DFT results

Compound, Space group, System, Method, Remark, Result, observed
rhombohedral NbSiC2, "R3m, No. 160", -, GGA-PBEsol, -, formation energy 0.13 eV/atom, -
SmRh2Ga7, I4/mmm, -, r²SCAN, -, density 7.76 g/cm³; energy above competing phases 80 meV/atom; states at Fermi level 0.49 per eV per atom, -
cubic ScPt intermetallic, "Pm-3m, No. 221", same cell size and shape as ScRu, GGA-PBEsol, -, mean distance to the nearest neighbour 2.744 Å; mean distance from the Pt site to its 8 nearest neighbours 2.744 Å, -
1T-palladium ditelluride, -, +1.6% isotropic strain within the (0001) plane, r²SCAN, -, volume 25.4 Å³/atom, "unstrained PdTe2 (P-3m1): volume 23.90 Å³/atom (113 K, diffraction)"
Ac3Cu3Sb4, I-43d, -, HSE06, -, computed band gap 0.67 eV, -
Hf3Ga, P63/mmc, -, r²SCAN, -, density 12.62 g/cm³; energy above competing phases 112 meV/atom; cohesive energy 5.72 eV/atom; states at Fermi level 0.61 per eV per atom, -
tetragonal NiSiS2, "I-42d, No. 122", -, "a learned potential, on a structure that the potential relaxed and DFT didn't", -, "volume by a learned potential, on a structure that it relaxed and DFT didn't 15.94 Å³ per atom; formation energy by a learned potential, on a structure that it relaxed and DFT didn't -0.352 eV per atom; energy above rivals by a learned potential, on a structure that it relaxed and DFT didn't 317 meV per atom", -
orthorhombic Li2GeO3 (lithium metagermanate), "Cmc21, No. 36", temperature: 300, "Boltzmann equation in PET-MAD, on a structure that the potential relaxed and DFT didn't", -, share of the lattice thermal conductivity that is tunnelling between modes at 300 K by the Boltzmann equation in a learned potential 2 %; share of the heat-carrying phonons' scattering that is by four-phonon collisions at 300 K by the Boltzmann equation in a learned potential 5 %; free path beyond which half of the heat is carried at 300 K by the Boltzmann equation in a learned potential 46.7 nm, -
3R-tungsten disulfide, "R3m, No. 160", -, r²SCAN+rVV10, -, volume 18.1 Å³/atom, volume 17.74 Å³/atom (diffraction)
β-lanthanum, -, -, GGA-PBE, -, volume 36.8 Å³/atom, volume 37.03 Å³/atom (diffraction)
monoclinic bismuth aluminum iodide (BiAl2I7), "P21/m, No. 11", -, HSE06, -, computed least direct gap 1.34 eV, -
monoclinic samarium rhodium silicide (Sm2RhSi2), "C2/m, No. 12", -, r²SCAN, 4f moments left out, magnetic moment 0.13 μB/atom, -
Cu2AlGaO4, Imm2, +0.5% biaxial strain in the (001) plane, r²SCAN+D4, -, computed smallest direct gap 1.788 eV, -
monoclinic sodium lanthanum bismuth oxide (Na2LaBiO4), "C2, No. 5", -, r²SCAN+rVV10, -, magnetic moment 0.00 μB/atom, -
trigonal Y2GeIBr, "P3m1, No. 156", -, GGA-PBE, -, density 4.45 g/cm³; energy above competing phases 3 meV/atom; cohesive energy 4.34 eV/atom, -
tetragonal Cu (copper), "I4/mmm, No. 139", pressure: 9 GPa, rSCAN, -, computed band gap 0.00 eV, "Cu (Fm-3m) at ambient pressure: band gap 0 eV (a metal, no gap)"
CaSO4, P6422, -, GGA-PBE, -, volume 15.3 Å³/atom, volume 14.73 Å³/atom (diffraction)
L12-ordered Pt3Cu, -, -, r²SCAN, -, resistivity at 300 K 8.5 μΩ cm, -
AlSF, P-6m2, "gap: HSE06, wavelength: 589, thickness: 500", "an independent-particle absorption spectrum (PBE, shifted to HSE06's gap)", -, computed height of the onset of absorption above the band gap 1.32 eV; spread of the onset of absorption between polarisations 0.64 eV; absorption coefficient at 589 nm 0.00 per μm; limiting solar efficiency of a film 500 nm thick 0.5 %; Abbe number 30.3, -
trigonal Sn2Sb2Te3Se2, "P-3m1, No. 164", -, r²SCAN+rVV10, -, volume 30.4 Å³/atom, -
orthorhombic SnO (tin monoxide), "Pbca, No. 61", -, "a calculation of effective masses (r²SCAN on HSE06's structure, without spin-orbit coupling)", -, mean hole mass 0.79 mₑ; density-of-states mass of the electrons 0.74 mₑ; electron mass in the lightest direction 0.32 mₑ; electron mass in the heaviest direction 1.13 mₑ; electrons' distance to the next band at their edge 0.50 eV; density-of-states mass of the holes 1.57 mₑ, -
NaNO2, Imm2, -1% biaxial strain in the (010) plane, MACE-MPA-0 (machine-learned potential), -, "energy relative to the unstrained cell 0.396 meV/atom; mean in-plane stress, positive in tension -0.464 GPa", -
rhombohedral ordered Sc0.5Ga0.5N, "R-3m, No. 166", -, PET-OMAD-S (machine-learned potential), without LO-TO splitting, highest zone-center phonon 628 cm-1, -
Ca3SnGe2Te6, Pm, -, r²SCAN+rVV10, -, magnetic moment 0.00 μB/atom, -